Crystal & Space group & Functional & Incompressibility [GPa] & lab value \\
\hline
Ta8Nb2Pd & C2/m & SevenNet-0 (machine-learned potential) & 191 & - \\
Mg$_4$RbSb$_3$ & #123 & PET-OMat-S (machine-learned potential) & 20 & - \\
ScCu$_6$O$_8$ & #225 & DFT (r2SCAN) & 152 & - \\
InZr3N2 & P63/mmc & DFT (r2SCAN) & 169 & - \\
dysprosium vanadate & #141 & optB88-vdW & 139 & bulk modulus 140 GPa (from the elastic constants) \\
IrRh$_6$RuV & #65 & DFT (r2SCAN) & 292 & - \\
SnAlZr$_{10}$Sb$_4$ & #97 & DFT (r2SCAN) & 117 & - \\
SnNiIn & #216 & PET-OMat-S (machine-learned potential) & 78 & - \\
ordered Ba$_{0.5}$Ca$_{0.5}$O$_2$ & #2 & DFT (r2SCAN) & 82 & - \\
Sc4Pd5In & P4/mmm & DFT (r2SCAN) & 123 & - \\
AlPd$_2$MgBa$_2$ & #72 & r²SCAN+rVV10 & 21 & - \\
trisodium hexahydroaluminate & #14 & DFT (r2SCAN) & 33 & - \\
FeMoGe & #216 & r²SCAN+rVV10 & 224 & - \\
InLuO$_3$ & #73 & DFT (r2SCAN) & 165 & - \\
SrMgSn & Pnma & PET-OMAD-S (machine-learned potential) & 36 & - \\
Cd$_7$S$_6$Cl$_2$ & #115 & r²SCAN+rVV10 & 39 & - \\
Cs2RbFe(CN)6 & P21/c & DFT (r2SCAN) & 15 & - \\
RhNi3Zn4 & P4/mmm & DFT (r2SCAN) & 177 & - \\
manganese bismuth & #194 & DFT (r2SCAN) & 58 & - \\
Nb$_4$Ba$_4$O$_{11}$ & #123 & DFT (r2SCAN) & 162 & - \\
BaGa3Cr9O19 & P63mc & r²SCAN+U & 186 & - \\
CoCrThYSi$_4$ & #59 & DFT (r2SCAN) & 120 & - \\
C$_5$H$_6$O$_4$S$_3$ & #15 & r²SCAN+rVV10 & 18 & - \\
ZnCa$_2$BaSe$_4$ & #63 & r²SCAN+rVV10 & 48 & - \\
Y$_2$AsS & #166 & DFT (r2SCAN) & 88 & - \\
SnPdZr$_4$ & #124 & DFT (r2SCAN) & 118 & - \\
AuPd$_3$Sr$_2$Ge$_4$ & #115 & DFT (r2SCAN) & 91 & - \\
ZnPtSrSi$_2$ & #119 & DFT (r2SCAN) & 101 & - \\
C$_{14}$H$_{15}$NO$_2$S & #2 & r²SCAN+rVV10 & 12 & - \\
WFeIr2 & I4/mmm & DFT (r2SCAN) & 309 & - \\
Hf2Ni21B6 & Fm-3m & DFT (r2SCAN) & 246 & - \\
Hf$_{12}$CsSb$_4$Te$_4$ & #65 & r²SCAN+rVV10 & 50 & - \\